DFT results

sodium aluminum hydride in I-4 by r2SCAN => theoretical band gap 5.3 eV
Sn$_{4}$SSe$_{2}$Te in Pmm2, -1% (001) biaxial strain by PBEsol => theoretical band gap 0.0 eV
rock-salt barium sulphide in Fm-3m by PBEsol => theoretical band gap 2.0 eV; vs experiment: band gap = 4.0 eV
orthorhombic barium vanadium sulfide by HSE06+D3 => theoretical band gap 1.6 eV
Ca$_{2}$YNbO$_{6}$ in P2$_{1}$/c by r2SCAN => theoretical band gap 4.0 eV
Ba$_{2}$CrCd$_{2}$Sb$_{2}$O$_{2}$ in I4/mmm by r2SCAN => theoretical band gap 0.9 eV
LaNi$_{2}$Si$_{2}$ in I4/mmm by r2SCAN => theoretical band gap 0.0 eV
GaInN2 in P3m1 by HSE06 => theoretical band gap 1.4 eV; vs experiment: In0.5Ga0.5N (alloy, wurtzite, P63mc): band gap = 1.75 eV (film, 295 K, optical absorption)
strontiofluorite (strontium fluoride) by GW (G0W0 from PBE) => theoretical band gap 10.2 eV
CsBHBr3 in P21/c by HSE06+D3 => theoretical band gap 6.0 eV
LaCu$_{2}$ in P6/mmm, uniaxial strain ∥ [0001]: +2.4%, transverse dimensions constant by LDA => theoretical band gap 0.0 eV
Ni2In-type rubidium sulphide by HSE06 => theoretical band gap 3.1 eV
K3AuO2 in Ibam by HSE06 => theoretical band gap 3.6 eV
Sn$_{2}$(BF$_{4}$)F$_{3}$ in C2/c by HSE06 => theoretical band gap 5.2 eV
RbNa$_{3}$TiS$_{4}$ in R3m by HSE06 => theoretical band gap 3.9 eV
MgSe in I-43m by GW (G0W0 from HSE06) => theoretical band gap 5.0 eV; vs experiment: MgSe (zinc blende, F-43m): band gap = 4.05 eV (300 K)
SiICl$_{2}$ in C2/m by HSE06 => theoretical band gap 4.6 eV
delafossite cuprous aluminate in R-3m by PBEsol+D3 => theoretical band gap 2.0 eV
potassium tetrabromogallate in I4$_{1}$/a by HSE06 => theoretical band gap 4.4 eV
CdHgBr4, sheet by WC => theoretical band gap 2.6 eV
ordered Hf$_{0.5}$Zr$_{0.5}$Se$_{3}$ in Pm by HSE06+D3 => theoretical band gap 0.7 eV
K$_{2}$Pb$_{7}$ in P-3m1 by r2SCAN => theoretical band gap 0.0 eV
Ba$_{2}$Mg(BO$_{3}$)$_{2}$ in R-3m by HSE06 => theoretical band gap 6.6 eV
rubidium tellurite in P-3 by r2SCAN => theoretical band gap 3.9 eV